Q: What does r2SCAN with HSE06 band edges give for TiRh3/AlGaSb2(110) (remark: this method failed its lab check)?
A: The electron barrier is 0.49 eV and the hole barrier is 0.36 eV.

Task: estimate the r2SCAN+U result for Ni2FeO4 (#227).
Answer: energy of formation -1.3 eV/atom

Task: estimate the r²SCAN result for Rb2MoH4Br2 (#139).
Answer: lowest optical phonon at the zone centre (negative if imaginary) -1091 cm⁻¹

Task: estimate the PET-OMat-S (machine-learned potential) result for SrPtGe3 (I4mm).
Answer: lowest optical phonon at the zone centre (negative if imaginary) 79.55 cm⁻¹

Q: What does vdW-DF2 give for In3AlP3Sb (#25)?
A: The volume is 29 Å³/atom.

Q: What does r2SCAN + spin-orbit coupling give for SrP (#189) (remark: The undoped crystal's own electrons and holes change the coefficient by 10 μV/K or more up to 10¹⁹ per cm³ at 900 K, and the second set's often at heavier doping and lower temperature too. Those values hang on the gap, and on giving electrons and holes the same relaxation time. r2SCAN usually makes a gap too narrow. HSE06 gives these bands a gap of 1.12 eV)?
A: The undoped Seebeck coefficient (a, 600 K) is 194 μV/K, the undoped Seebeck coefficient (a, 900 K) is 186 μV/K, the undoped Seebeck coefficient (c, 600 K) is -421 μV/K and the undoped Seebeck coefficient (c, 900 K) is -327 μV/K.

Task: estimate the r²SCAN result for MoPt2Cu (#123).
Answer: plasma frequency 6.05 eV, rms Fermi velocity 6.21 ×10⁵ m/s, resistivity times mean free path 9.11 ×10⁻¹⁶ Ω m², lowest plasma frequency 5.53 eV, highest plasma frequency 6.29 eV and resistivity times mean free path along best axis 8.50 ×10⁻¹⁶ Ω m²

Task: estimate the r²SCAN result for GdPb3 (#166).
Answer: volume 29 Å³/atom
In experiments on GdPb3 (Pm-3m), the volume is 28.13 Å³/atom (diffraction).